{"formula": "GaPtSi", "sg": "P4/nmm", "xc": "r²SCAN", "Pt 5d PDOS per atom integrated over occupied states": 8.9, "occupied Pt 5d band centre relative to EF [eV]": -4.76, "Ga 4s PDOS per atom integrated over occupied states": 1.1, "occupied Ga 4s band centre relative to EF [eV]": -6.76, "Ga 4p PDOS per atom integrated over occupied states": 2.1, "occupied Ga 4p band centre relative to EF [eV]": -3.97}
{"formula": "Ga₂ZnS₄", "sg": "P4̄2m", "xc": "r²SCAN", "density [g/cm³]": 3.81, "energy above the convex hull of competing phases [meV atom⁻¹]": 9, "cohesive energy of the solid [eV atom⁻¹]": 3.59, "measured": "Ga2ZnS4 (defect chalcopyrite, I-4): density 3.8 g/cm³ (structure assignment uncertain)"}
{"formula": "Pd₉Zr₂La", "sg": "P4/mmm", "xc": "r²SCAN", "Eliashberg coupling constant λ": 0.06, "share of the total EPC constant due to the three lowest-frequency phonon branches [%]": 13, "superconducting transition temperature [K]": 0.00, "anisotropic Tc [K]": 0.00, "electronic heat capacity coefficient renormalised by electron-phonon coupling [mJ/(K² mol of formula units)]": 3.5, "N_↑(EF) + N_↓(EF) [per eV per atom]": 0.12}
{"formula": "Al₂Ti₃Hf₃", "sg": "Pmm2", "case": "m/n superlattice, m = 1, n = 1", "xc": "GGA-PBEsol", "E_f [eV atom⁻¹]": -0.21}
{"formula": "Sm₂BaS₄", "sg": "Pnma", "case": "(001) face, outermost layer S, subsurface S and Ba, from the bulk band edges", "xc": "HSE", "remark": "4f levels left out", "CBM depth below vacuum [eV]": 3.81}
{"formula": "CS2", "sg": "Pnma", "case": "at 1.5 GPa", "xc": "DD-RSH-CAM", "theoretical Eg [eV]": 4.78}
{"formula": "Rb2Li14Pb3O14", "sg": "Immm", "case": "Mg on Li's site, site 4g at 0 0.34 0, in the growth that favours it most", "xc": "r²SCAN with HSE06 band edges", "remark": "further charges may be stable", "defect formation energy at mid-gap [eV]": 0.53}
{"formula": "α-W (110) on an orthorhombic Cr₃C₂ (001) substrate", "xc": "r²SCAN+rVV10", "ideal work of separation (W_sep) [J m-2]": 5.87, "minimum distance across the interface d_min [Å]": 2.22, "contact potential [eV]": 0.238}
{"formula": "EuFr₂H₄", "sg": "I4/mmm", "xc": "r²SCAN+rVV10", "magnitude of the Eu spin magnetic moment with spin-orbit coupling [μ_B]": 6.62}
{"formula": "antiperovskite AgMn₃N", "xc": "HSE", "remark": "not the ground state", "cell volume per atom [Å^3/atom]": 13.5, "measured": "volume 12.99 Å³/atom (diffraction)"}
{"formula": "Li₃Co₃P₄O₁₆", "sg": "P1", "xc": "r²SCAN+U", "hole effective mass mh* at 12° from [100] [mₑ]": 6.8, "mh* (12° from b*) [mₑ]": 21}
{"formula": "In₂AuTi", "sg": "P4/mmm", "case": "-3.6% uniaxial strain parallel to [001]", "xc": "r²SCAN", "wavenumber of the lowest-lying optical phonon at the Brillouin zone centre (negative if imaginary) [cm⁻¹]": 55.32}